Task: estimate the r²SCAN result for GdCuZn2 [Cmcm].
Answer: mean atomic volume 17.5 A^3/atom

Q: What does r²SCAN give for ScWIr6 [P4/mmm]?
A: The mean atomic volume is 14.7 A^3/atom.

Experimentally, MgF2 (P42/mnm) has a volume of 10.88 Å³/atom (diffraction).
Task: estimate the SCAN result for tetragonal MgF$_2$.
Answer: mean atomic volume 10.7 A^3/atom

Task: estimate the r²SCAN result for the Pt-Nb-V compound Pt$_4$NbV$_3$ [I4/mmm].
Answer: mean atomic volume 14.6 A^3/atom

Q: What does HSE06 give for Sn$_2$CGe [P6$_3$mc]?
A: The mean atomic volume is 21.8 A^3/atom.

Task: estimate the r²SCAN result for the iron nickel germanide FeNi$_9$Ge$_2$ [P4/mmm].
Answer: mean atomic volume 11.0 A^3/atom

Task: estimate the optB88-vdW result for LuScAs$_2$O$_8$ [I$\bar{4}$].
Answer: mean atomic volume 11.0 A^3/atom

Experimentally, GeTe (Fm-3m) has a volume of 27.16 Å³/atom (diffraction).
Task: estimate the HSEsol result for cubic GeTe [Fm-3m].
Answer: mean atomic volume 25.6 A^3/atom

Task: estimate the r²SCAN result for PbGe$_3$Si$_6$ [Imm2].
Answer: mean atomic volume 22.5 A^3/atom

Task: estimate the r²SCAN result for Mn2Pd6Cu [Immm].
Answer: mean atomic volume 14.5 A^3/atom

Task: estimate the r2SCAN+rVV10 result for the cesium mercury tin chloride Cs$_2$Hg$_2$SnCl$_4$ [I4/mmm].
Answer: mean atomic volume 31.5 A^3/atom

Task: estimate the r²SCAN result for the yttrium bismuth iridium oxide Y$_2$BiIrO$_8$ [Cmmm].
Answer: mean atomic volume 13.7 A^3/atom